Simulation summary

beta-sodium bisulfate by DFT-r2SCAN → elastic constant C11 48.3 GPa, elastic constant C12 24.7 GPa, elastic constant C13 21.8 GPa, elastic constant C22 40.3 GPa, elastic constant C23 24.8 GPa, elastic constant C33 48.8 GPa
orthorhombic TiDy2O5 by DFT-r2SCAN → vibrational Helmholtz energy A_vib at 50 K 65 meV atom⁻¹, vibrational Helmholtz energy A_vib at 100 K 64 meV atom⁻¹, vibrational Helmholtz energy A_vib at 200 K 54 meV atom⁻¹, vibrational Helmholtz energy A_vib at 298 K 37 meV atom⁻¹, vibrational Helmholtz energy A_vib at 600 K -50 meV atom⁻¹, vibrational Helmholtz energy A_vib at 1000 K -222 meV atom⁻¹
Re3Ta gate on a-ZrO2 by DFT-r2SCAN (remark: a learned potential made the glass) → work function Φ of the detached electrode 4.277 eV, unrelaxed work of adhesion 3.434 J m-2
ZnCa3O4 (space group Pmn2_1) by DFT-r2SCAN → largest longitudinal piezoelectric stress constant 1.72 C/m², highest longitudinal piezoelectric charge constant d 15.1 pC/N, maximum shear piezoelectric coefficient d 15.2 pC/N, absolute hydrostatic piezoelectric constant d_h 7.0 pC/N, maximum g_33 over all directions 97.6 mV m/N, maximum piezoelectric coupling k² for the thickness mode 13.7 %
Nb3Si1.5Ga0.5 (space group P4/mbm), random solid solution by DFT-r2SCAN → alloy mixing energy E_mix -17.5 meV atom⁻¹, mixing enthalpy interaction parameter -0.234 eV per shared site, D_calc 7.35 g/cm^3, excess volume relative to Vegard's law -0.1 %
Au2Ca (space group P6/mmm) by DFT-r2SCAN → V/N 22.6 Å³/atom; vs lab value: Au2Ca (Imma): volume = 21.88 Å³/atom (diffraction)
In2USnO8 (space group Cmmm) by DFT-r2SCAN → m_h* (∥ a) 1.8 mₑ, c-axis hole effective mass 2.0 mₑ, m_h* (∥ b) 9.1 mₑ
C8H12O2 (space group P2_1) by r2SCAN+rVV10 → incompressibility 13 GPa
InAcLi2S4 (space group I-42m) by DFT-r2SCAN → band gap E_g neglecting spin-orbit coupling (r2SCAN) 2.93 eV
Al3PdY3Ge2 (space group P-62m) by anisotropic Eliashberg theory in r2SCAN → superconducting transition temperature from anisotropic Eliashberg theory in r2SCAN, including any correction for spin-orbit coupling 1.1 K
CdZnTeSe (space group Cc) by r2SCAN+rVV10 and r2SCAN (remark: signs depend on the cell's orientation) → d11 0.1 pC/N, d12 0.1 pC/N, d13 0.2 pC/N, d15 -3.3 pC/N, d24 3.5 pC/N, d26 0.8 pC/N
Fm-3m BaO(100) on F-43m SiC(100) by r2SCAN+rVV10 → shortest nearest-neighbour distance across the interface 2.82 Å
Ga2AgBa3 (space group Cmmm) by DFT-r2SCAN → average Bader charge of Ba 1.11 e, average Bader charge of Ag -1.10 e, average Bader charge of Ga -1.11 e
In3As2Sb (space group P31m) by PET-OMat-S+D3(BJ) (machine-learned potential) → V/N 30.7 Å³/atom
Nb2Ti4C3P3 (space group C2/c) by DFT-r2SCAN → E_F-referenced center of mass of the occupied P 3p partial DOS -3.49 eV
CrCoO3 (space group R-3) by r2SCAN+U → net magnetization 0.00 μB/atom